Simulation summary

Compound  Space group  Case  Functional  Result  experiment
intermetallic NiAg3  P-6m2  -  GGA-PBEsol  density 10.48 g/cm^3; avg. NN distance rNN 2.687 angstrom; lattice parameter a 2.775 angstrom; lattice constant c 9.083 angstrom; average nearest-neighbor distance at the 12-coordinate Ag site 2.798 angstrom  -
Cs2Sr2Co2O7 (cesium strontium cobalt oxide)  P-31m  -  r2SCAN+U  density 4.94 g/cm^3; ΔE vs. competing phases 65 meV per atom  -
SrBe3O4 (strontium beryllium oxide)  P-62c  -  AFQMC on cohesion (with the RPA's size correction)  AFQMC atomization energy per atom 5.93 eV atom⁻¹; relative correlation contribution to the cohesive energy 26 %  -
intermetallic Nb2Re  P-3m1  nonmagnetic calculation  r²SCAN  density 12.37 g/cm^3; E_coh 7.05 eV atom⁻¹; density of states at the Fermi level 0.48 per eV per atom  -
AlCsGeSi4  P4_2/mmc  -  r²SCAN  calculated band gap 0.00 eV  -
Li4GeO4  Cmcm  -  GGA-PBE  εs 7.4  static permittivity = 6.99 (powder, Hakki-Coleman microwave resonator)
Ba2EuBiO6  R-3  -  GGA-PBEsol  Hubbard-I f-to-conduction-band excitation energy 6.3 eV  -
AlPO4 with the CAN topology at 365 K and 8 bar  -  -  PBE-D3(BJ)  ΔE vs. quartz 10.4 kJ/mol per T  -